| crystal | space group | functional | remark | result | measured |
|---|---|---|---|---|---|
| spinel manganese ferrite | - | revPBE+D3 | D3 may have made this false | computed band gap 0.00 eV | MnFe2O4 (Fd-3m): band gap = 1.5 eV (nanostructure, 6 nm, diffuse reflectance) |
| Al8FeMn2 | Cmcm, #63 | r2SCAN meta-GGA | - | formation energy -0.19 eV per atom | - |
| MgSc4Co5 | P4/mmm | MACE-MPA-0 (machine-learned potential) | - | lowest optical phonon at the zone centre (negative if imaginary) 61.36 cm⁻¹ | - |
| P63/mcm Hf5Ge3(10-10) on F-43m ZnSe(110) | - | r2SCAN+rVV10 | this method failed a lab check: work of separation | work of separation 2.22 J/m² | - |